First-principles data

We ran r²SCAN on Sm3Co2Ge4 in C2/m and found that its total magnetization excluding 4f moments is 0.00 μB per formula unit.
When PbGa2O4 in Ama2 is calculated with HSE, the calculated smallest direct gap is 4.80 eV, the calculated E_gap with SO coupling is 4.54 eV and the calculated direct gap Eg,dir with spin-orbit coupling included is 4.62 eV.
We ran r²SCAN on RaOs2O6 in P2_12_12_1 and found that its formation energy per atom is -1.65 eV atom⁻¹.
We ran r²SCAN on Ba4SbTe2Cl in I4/mmm and found that its a-axis length is 6.968 angstrom, its lattice parameter c is 14.02 angstrom, its theoretical density is 4.692 g/cc and its average nearest-neighbor distance ⟨dNN⟩ is 3.459 angstrom.
We ran r2SCAN with HSE06 band edges on a strontium interstitial in Sr2NbN3 in C2/c (growth conditions giving the lowest defect formation energy) (remark: further charges may be stable) and found that its defect formation enthalpy with the Fermi energy at midgap is 1.79 eV.
When a film of ScB12 on 3C-SiC (100) is calculated with r2SCAN with HSE06 band edges (remark: this method failed its lab check), the Schottky barrier height for electrons is 0.43 eV and the Schottky barrier height for holes is 1.79 eV.
We ran r²SCAN on LaScAl2O6 in P4/mmm (+1.5% shear deformation between [100] and [001]) and found that its average nearest-neighbor distance ⟨dNN⟩ is 1.996 angstrom, its minimum distance from Sc to its nearest neighbors is 2.555 angstrom and its largest Sc–ligand distance in the first coordination shell is 2.621 angstrom.
When TcZnSn4 in I4/mcm is calculated with r²SCAN, the theoretical density is 8.30 g/cc, the formation energy ΔEcp relative to the most competing phases is -1 meV/atom, the E_coh per atom is 3.50 eV atom⁻¹ and the D(EF) is 0.21 per eV per atom.
When holes in Mg2HgSe3 in Cc is calculated with r2SCAN with spin–orbit coupling, the Seebeck coefficient at 300 K and a carrier concentration of 1e+18 cm⁻³ is 564 μV K⁻¹, the Seebeck coefficient at 300 K and a carrier concentration of 1e+19 cm⁻³ is 369 μV K⁻¹, the Seebeck coefficient at 300 K and a carrier concentration of 1e+20 cm⁻³ is 195 μV K⁻¹ and the Seebeck coefficient at 300 K and a carrier concentration of 1e+21 cm⁻³ is 64 μV K⁻¹.
We ran r2SCAN+U shifted to the HSE06 gap on α-Sr2CrO4 in I4/mmm and found that its calculated absorption onset energy minus bandgap is 0.31 eV, its E_onset (direct absorption, α = 10/μm) is 3.23 eV, its optical absorption coefficient for vertical transitions at a wavelength of 589 nm is 0.00 per μm and its theoretical maximum power conversion efficiency of a 0.5 μm thick solar cell from direct absorption is 6.6 %.
When CuAu2InO6 in C2/c is calculated with r2SCAN+U+rVV10, the size of the In NMR quadrupolar coupling CQ is 362 MHz and the maximum indium nuclear quadrupole resonance (NQR) frequency is 60.0 MHz.
Experiment gives C17H22N2O2 (P1) a volume of 8.79 Å³/atom (293 K, diffraction). We ran r2SCAN+rVV10 on C17H22N2O2 in P1 and found that its volume per atom is 8.2 Å³/atom.